NaInTeSe (Cc) by HSE06 hybrid DFT => computed minimum direct band gap 2.15 eV, computed band gap including spin-orbit coupling 2.00 eV, computed minimum direct band gap with spin-orbit coupling 2.00 eV
KMgPO₄·H₂O (Pmn2₁) by r2SCAN meta-GGA => computed minimum direct band gap 5.86 eV
VTiLiO₅ (C2/c) by r2SCAN meta-GGA => computed minimum direct band gap 2.69 eV
Ni2Fe3Cr(PO4)6 (R3) by HSE06 hybrid DFT => computed minimum direct band gap 1.01 eV
Sb₂SiO₅ (C2/c) by HSE06 hybrid DFT => computed minimum direct band gap 4.61 eV
MgBeTe2 (Pmn21) by HSE06 hybrid DFT => computed minimum direct band gap 2.72 eV, computed band gap including spin-orbit coupling 2.48 eV, computed minimum direct band gap with spin-orbit coupling 2.48 eV
RhHg₂Na₃O₆ (C2/m) by HSE06 hybrid DFT => computed minimum direct band gap 0.94 eV
cubic Mg₂Ge by HSE06 hybrid DFT => computed minimum direct band gap 1.75 eV; vs experiment: smallest direct gap 1.64 eV
Cu₃SmSrRaO₆ (P4mm) by HSE06 hybrid DFT (remark: 4f levels left out) => computed minimum direct band gap 2.51 eV
InLi₃F₆ (P2₁/c) by HSE06 hybrid DFT => computed minimum direct band gap 7.74 eV, computed band gap including spin-orbit coupling 7.70 eV
TaNaO₃ (C2/m) by HSE06 hybrid DFT => computed minimum direct band gap 5.38 eV, computed band gap including spin-orbit coupling 5.27 eV; vs experiment: TaNaO3 (orthorhombic, Pnma): band gap 4.1 eV (direct); TaNaO3 (perovskite, Pnma): band gap 4.0 eV (powder, diffuse reflectance)
AuSH (Aem2) by HSE06 hybrid DFT => computed minimum direct band gap 2.59 eV, computed band gap including spin-orbit coupling 2.15 eV, computed minimum direct band gap with spin-orbit coupling 2.29 eV
Ag₂ZnC₂O₆ (R-3) by HSE06 hybrid DFT => computed minimum direct band gap 3.56 eV, computed band gap including spin-orbit coupling 3.11 eV
Cs2LiGaP2 (Ibam) by HSE06 hybrid DFT => computed minimum direct band gap 2.08 eV, computed band gap including spin-orbit coupling 2.04 eV
TlCu2F4 (C2/c) by HSE06 hybrid DFT => computed minimum direct band gap 0.22 eV
ZnMgCaAs₂ (P3m1) by HSE06 hybrid DFT => computed minimum direct band gap 1.60 eV, computed band gap including spin-orbit coupling 1.50 eV
Ag2CdGeTe2Se2 (C2) by HSE06 hybrid DFT => computed minimum direct band gap 0.79 eV, computed band gap including spin-orbit coupling 0.63 eV
RuO₄ (I-43m) by HSE06 hybrid DFT => computed minimum direct band gap 3.50 eV
alpha-InCl (P213), on the r2SCAN+rVV10 structure by CAM-B3LYP => computed minimum direct band gap 5.27 eV
InRb₃O₃ (C2/m) by HSE06 hybrid DFT => computed minimum direct band gap 3.42 eV, computed band gap including spin-orbit coupling 3.42 eV
Ca₂BaGe₃O₉ (P-1) by HSE06 hybrid DFT => computed minimum direct band gap 5.15 eV, computed band gap including spin-orbit coupling 5.13 eV
NaSi₂P₃ (Cc) by r²SCAN+rVV10 => computed minimum direct band gap 0.73 eV
BiLuO₄ (C2/c) by GW (G0W0 from r²SCAN) => computed minimum direct band gap 2.17 eV, VBM quasiparticle weight Z 0.72, Z_CBM 0.77, computed band gap including spin-orbit coupling 2.08 eV, computed minimum direct band gap with spin-orbit coupling 2.15 eV
Co₂O₃F (Cmcm) by HSE06 hybrid DFT => computed minimum direct band gap 1.02 eV
Fe₃TiSb₂P₆O₂₄ (P1) by r²SCAN+U => computed minimum direct band gap 0.51 eV, computed band gap including spin-orbit coupling 0.51 eV
Zn3N2 (P-3m1) by HSE06 hybrid DFT => computed minimum direct band gap 0.17 eV; vs experiment: Zn3N2 (anti-bixbyite, Ia-3): optical gap 1.49 eV (direct; sputtered polycrystalline film with about 5 at.% oxygen, Tauc plot)
MoMg₂O₄ (P4₁22) by r²SCAN+U => computed minimum direct band gap 1.79 eV
UPm₂O₆ (Immm) by HSE06 hybrid DFT (remark: 4f levels left out) => computed minimum direct band gap 3.20 eV, computed band gap including spin-orbit coupling 3.00 eV, computed minimum direct band gap with spin-orbit coupling 3.07 eV
YCsSe₂ (P6₃/mmc) by HSE06 hybrid DFT => computed minimum direct band gap 3.48 eV, computed band gap including spin-orbit coupling 2.55 eV, computed minimum direct band gap with spin-orbit coupling 3.37 eV
Tl2CuCdScTe4 (Cm) by HSE06 hybrid DFT => computed minimum direct band gap 1.47 eV
AsS₅F (P1) by HSE06 hybrid DFT => computed minimum direct band gap 2.20 eV, computed band gap including spin-orbit coupling 1.89 eV
PaF₄ (P-42₁c) by HSE06 hybrid DFT => computed minimum direct band gap 2.94 eV